formula; space group; system; functional; volume per atom [Å^3/atom]; measured
HfTaCoNi; Amm2; -; HSE12s; 15; -
Y2C; P63/mmc; -; DFT-PBEsol; 23; Y2C (R-3m): volume = 22.71 Å³/atom (diffraction)
V2B; I4/mcm; -; DFT (r2SCAN); 10; -
Ba2SrPbSe4; P2/m; under biaxial strain of +1.5% in the (001) plane; DFT (r2SCAN); 34; -
LiLaNpO5; C2/c; -; r²SCAN+U; 15; -
Ce2RuZn4; P4/nmm; -; DFT (r2SCAN); 19; -
CaTiBr5; C2/c; -; hybrid DFT (HSE06); 32; -
LaRu2Al2B; P4/mmm; -; PET-MAD-S 1.6 (machine-learned potential); 17; volume = 16.73 Å³/atom (295 K, diffraction)
MnSe; R-3m; -; DFT-PBEsol; 19; MnSe (P63mc): volume = 24.70 Å³/atom (diffraction)
Pd6Si; P4/mmm; under 4 GPa pressure; DFT (r2SCAN); 15; -
AgAlS2; P-4m2; under 1.5 GPa pressure; DFT-PBEsol; 20; AgAlS2 (P3m1) at ambient pressure: volume = 18.14 Å³/atom (diffraction)
MgSc2Zn; Cmmm; -; PET-MAD-S 1.6 (machine-learned potential); 21; -